DFT results

* Rh7Ir in Fm-3m: r2SCAN single-crystal elastic constant C11 468 GPa, single-crystal elastic constant C12 209 GPa, single-crystal elastic constant C44 205 GPa
* RbKTeO$_{3}$ in No. 147: r2SCAN average Bader volume of Rb 26.7 Å^3, average Bader volume of K 19.5 Å^3, average Bader volume of Te 24.3 Å^3, average Bader volume of O 19.1 Å^3
* Ti$_{6}$Sn$_{2}$N in No. 164: r2SCAN (remark: the magnetic order is undecided) magnetic moment 0.00 μ_B/atom
* K$_{6}$Pb$_{2}$O$_{5}$ in No. 2: r2SCAN modulus of elasticity in shear 14 GPa, Young's modulus E 36 GPa
* Y$_{3}$InO$_{6}$ in No. 206: HSE06 theoretical smallest valence-to-conduction band separation at the same k-point 4.06 eV; vs measured: Y1.5In0.5O3 (alloy, Ia-3): band gap = 4.7 eV (film, UV-vis transmission)
* BaSn$_{2}$O$_{3}$ in No. 15, +1.5% shear deformation between [001] and [010]: r2SCAN minimum optical phonon frequency ω$_{min}$ at the Γ point (imaginary modes negative) 35.05 cm^-1, mean electronic dielectric constant ε$_{∞}$ 5.400, long-wavelength refractive index n$_{∞}$ averaged over polarisation directions 2.324
* dithallium tritelluride in No. 15, conduction-band electrons: HSE06 with spin–orbit coupling thermopower S with 1e+18 carriers/cm³ at 900 K -358 μV/K, thermopower S with 1e+19 carriers/cm³ at 900 K -391 μV/K, thermopower S with 1e+20 carriers/cm³ at 900 K -224 μV/K, thermopower S with 1e+21 carriers/cm³ at 900 K -76 μV/K
* Rb2SnBr2F4 in I4/mmm: HSE06 theoretical smallest valence-to-conduction band separation at the same k-point 4.93 eV, theoretical band-gap energy (incl. SOC) 4.79 eV, theoretical E$_{g}$^dir (with SOC) 4.79 eV
* magnesium monosulfide in No. 216, interstitial H, Δμ at the growth limit of lowest defect ΔH$_{f}$: r2SCAN with HSE06 band edges formation energy in the +1 charge state with the Fermi level at the valence band maximum -0.21 eV, formation energy in the 0 charge state with the Fermi level at the valence band maximum 2.83 eV, formation energy in the -1 charge state with the Fermi level at the valence band maximum 4.84 eV
* Mn$_{5}$Ga$_{6}$ in No. 12: PBEsol+DMFT at 600 K with a fixed double counting, paramagnetic charge gap of the paramagnetic DMFT solution 0.0 eV, largest DMFT instantaneous local moment m$_{inst}$ along the spin quantisation axis 3.32 μB, long-lived local magnetic moment (DMFT) 3.08 μB
* MgMnGa4Se8 in P-4, at 600 K: r2SCAN+rVV10 κ$_{L}$ along a in a single 100 nm grain 1.7 W/(m·K), lattice contribution to the thermal conductivity along b within one grain of size 100 nm 1.7 W/(m·K), c-axis lattice thermal conductivity of a single 100 nm grain 2.3 W/(m·K)
* ZnN6 in C2, -2.4% biaxial strain in the (001) plane: HSE06+BSE ground-state direct-exciton binding energy 2.076 eV, BSE refractive index at 589 nm 1.870
* Ca$_{5}$Cr$_{3}$O$_{12}$Cl in No. 173: r2SCAN+U Cr–O nearest-neighbor distance 1.67 Å, Ca–O nearest-neighbor distance 2.29 Å, Ca–Cl nearest-neighbor distance 2.76 Å
* stannite-type CuZn$_{2}$GaSe$_{4}$, substitutional N impurity at the Se site, Δμ at the growth limit of lowest defect ΔH$_{f}$: r2SCAN with HSE06 band edges defect formation energy at mid-gap 2.16 eV
* NaZnAlF6 in P-31c: r2SCAN shifted to the HSE06 gap long-wavelength refractive index 1.38, high-frequency dielectric constant 1.90, refractive index at 589 nm 1.38, long-wavelength refractive-index anisotropy 0.019, 589 nm birefringence 0.020, Abbe's number 120
* NiSn in P63/mmc, +1.5% uniaxial strain along [0001], other dimensions held: PET-MAD-S 1.6 (machine-learned potential) minimum optical phonon frequency ω$_{min}$ at the Γ point (imaginary modes negative) 131.4 cm^-1
* Sr$_{2}$In$_{2}$O$_{5}$ in No. 121: LDA harmonic average of the effective mass of holes over crystal directions 1.913 m_e
* Ag8Ga2Sn in Imm2: r2SCAN CIELAB lightness 81, CIELAB a* 7, color parameter b* -7, chroma C* 10
* rock-salt strontium monoselenide in No. 225: r2SCAN+rVV10 splitting of the top two valence bands 0.00 eV
* CaCoN$_{3}$ in No. 51: r2SCAN avg. Bader charge (Ca) 1.51 e, avg. Bader charge (Co) 0.79 e, avg. Bader charge (N) -0.77 e
* LaYSeS in No. 160, neutral Y vacancy defect, vs. pure elements, 28 atoms/cell: MS-PBEl (remark: doubtful: it includes the strain energy of another functional's geometry) E$_{f}$ 1.54 eV
* molybdic anhydride in No. 176, substitutional Ta impurity at the Mo site, at the chemical potentials of the host's decomposition phases: r2SCAN with HSE06 band edges formation energy in the +3 charge state with the Fermi level at the valence band maximum -0.47 eV, formation energy in the 0 charge state with the Fermi level at the valence band maximum 2.24 eV, formation energy in the -1 charge state with the Fermi level at the valence band maximum 4.20 eV
* SnSbSe$_{3}$ in No. 148: optB88-vdW minimum optical phonon frequency ω$_{min}$ at the Γ point (imaginary modes negative) 40.12 cm^-1
* Na3CrV3S8 in R3m: r2SCAN theoretical total gap width in the non-metallic spin channel 1.47 eV
* BaLa$_{2}$MnS$_{5}$ in No. 140: r2SCAN bulk modulus B 59 GPa
* K$_{2}$AgAlSbAs in No. 12: r2SCAN theoretical electronic band gap 1.19 eV
* FeAl$_{6}$ in No. 63, substitutional Sn impurity at the Fe site, x_Sn = 16.7%: r2SCAN DOS near E$_{F}$ (about ±0.4 eV) 0.392 states/eV per atom
* Y$_{4}$SbP$_{2}$Se in No. 10, lattice fixed to that of Y$_{4}$AsP$_{2}$Se: r2SCAN minimum optical phonon frequency ω$_{min}$ at the Γ point (imaginary modes negative) 95.46 cm^-1
* tetragonal CdSnP$_{2}$(110) on a tetragonal AlGaAs$_{2}$(100) [zincblende (110)] substrate: r2SCAN+rVV10 with dielectric-dependent hybrid r2SCAN band edges (remark: not checked against measurements) valence band discontinuity ΔE$_{v}$ (positive if higher in CdSnP$_{2}$) -0.03 eV, conduction band discontinuity ΔE$_{c}$ (positive if higher in CdSnP$_{2}$) -0.60 eV
* Ag$_{3}$Sn$_{5}$P$_{6}$ in No. 217: r2SCAN formation energy per atom -0.04 eV per atom
* ZrCoGe$_{3}$ in No. 57: r2SCAN elongation of the Wulff polyhedron 1.09, particle flatness (Wulff model) 1.05, proportion of the equilibrium particle surface occupied by the dominant facet type 42 %, Wulff-shape surface energy Σγ_hkl A$_{hkl}$/ΣA_hkl 1.441 J/m², ΔE$_{f}$ (5 nm particle) -0.213 eV per atom, sphericity of the equilibrium crystal shape 0.95
* ZnBe$_{3}$Te$_{4}$ in No. 121: r2SCAN modulus of elasticity in shear 37 GPa, Young's modulus E 91 GPa